Computed values

Formula; Space group; System; Theory; Remark; Result; lab value
Na2MnF5; C2/c, no. 15; -; r2SCAN+U; -; formation energy -2.95 eV/atom; -
YLuP2O8; I-4m2; -; GGA-PBE; doubtful; direction-averaged hole mass mh (harmonic mean) 2.988 m_e; -
Cu2SiSe2S; Cc, no. 9; -; HSE; -; "calculated smallest direct gap 1.84 eV; ρ 4.77 g/cm^3"; -
β-platinic oxide; Pnnm, no. 58; -; DD-r2SCANH with spin-orbit coupling; -; bandgap difference (lowest direct − fundamental, DD-r2SCANH) 0.15 eV; -
MnCoB2; Pmn21; -; r²SCAN; the magnetic order is undecided; magnetic moment 0.00 μB per atom; Co0.5Mn0.5B (alloy, Pnma): saturation moment per atom 0.4245 μB (VSM)
NaLi3Zr2F12; I4_1/acd, no. 142; element: Na; a learned potential, harmonic, on a structure that the potential relaxed and DFT didn't; -; "lowest Γ-point optical phonon frequency from a machine-learned potential (negative if imaginary) 34 cm^-1; ω_max(Γ) (MLIP, no LO-TO splitting) 651 cm^-1; minimum phonon frequency over cell-doubling q-points with a machine-learned interatomic potential (negative values denote imaginary frequencies) 27 cm^-1; largest imaginary phonon frequency from a machine-learning potential (given as negative, 0 if none) 0 cm^-1; highest phonon wavenumber calculated with a machine-learning force field 653 cm^-1; average vibrational frequency calculated with a machine-learned force field 293 cm^-1"; -
Rb2Li2SeS; P2_1/m, no. 11; (2,2) superlattice; GGA-PBEsol; -; atomic volume 24.4 Å³ per atom; -
Y2CBr2; P-3m1, no. 164; -; optB86b-vdW; -; "ρ 4.91 g/cm^3; energy relative to competing phases -40 meV/atom"; -
Cs2BiNbO6; C2/m, no. 12; -; r²SCAN; -; formation energy -1.96 eV/atom; -
TiW7; Im-3m, no. 229; -; GGA-PBEsol; -; electron-phonon resistivity at 300 K 5.3 μΩ·cm; -
alpha-Zr2N2S; -; +2% (0001) biaxial strain, out-of-plane dimension fixed; GGA-PBEsol; -; "direction-averaged hole mass mh (harmonic mean) 0.432 m_e; total energy per atom referenced to zero strain 14.44 meV/atom; average in-plane stress (tensile positive) 7.779 GPa"; -
ReMnB4; P-6m2, no. 187; -; GGA-PBE; -; "ρ 9.27 g/cm^3; energy relative to competing phases 18 meV/atom; cohesion energy 6.51 eV/atom; N(EF) 0.29 per eV per atom"; -
MnIn2SnP4; I-4, no. 82; -; r²SCAN; -; "largest atomic magnetic moment 4.07 μB; spontaneous magnetization 0.00 T; ferromagnetic stabilization energy relative to the lowest competing magnetic order -19 meV per magnetic atom"; -
LiSr2AlSi2; Ibam, no. 72; -; r²SCAN; -; atomic volume 23.9 Å³ per atom; -
Li4Zn5Si3; P3m1, no. 156; -; r2SCAN+rVV10; -; "energy relative to competing phases 55 meV/atom; N(EF) 0.11 per eV per atom"; -
LiCr3O4; Cmmm; -; r2SCAN+U; -; ρ 4.17 g/cm^3; -
LiNi2O4; R-3m; element: Ni; PBEsol+U+V (U and V by linear response); -; maximum local magnetic moment (PBEsol+U+V) 1.66 μB; -
Sc2RhBr2; I4/mmm, no. 139; -; r2SCAN+rVV10; the magnetic order is undecided; "largest atomic magnetic moment 0.07 μB; spontaneous magnetization 0.02 T; abs(P(EF)) 12 %; ferromagnetic stabilization energy relative to the lowest competing magnetic order 0.6 meV per magnetic atom"; -
barium monosulfide (BaS); Fm-3m, no. 225; in the unit cell of SrS; GGA-PBE; -; Poisson's ratio νH in the Hill approximation 0.344; -
cubic caesium potassium antimonide; -; -; derived from diffusion Monte Carlo on cohesion (with LDA's fixed nodes, against r2SCAN+rVV10); -; cohesive-energy reduction from diffusion quantum Monte Carlo 0.11 eV/atom; -
Al2NP; R3m, no. 160; -; r2SCAN+rVV10; -; lowest optical phonon frequency at Γ (imaginary shown as negative) 160.6 cm^-1; -
3C-germanium carbide; -; -; GGA-PBEsol; -; "aggregate shear-wave velocity VS 5.080 km s⁻¹; Debye characteristic temperature from elastic data 730.1 K"; -
LiMnGeF7; P-3; -; r2SCAN+rVV10; -; "largest atomic magnetic moment 4.25 μB; spontaneous magnetization 0.00 T; ferromagnetic stabilization energy relative to the lowest competing magnetic order -40 meV per magnetic atom"; -
AgAl3; Cmmm, no. 65; -; GGA-PBEsol; without LO-TO splitting; ω_max(Γ) 328 cm^-1; -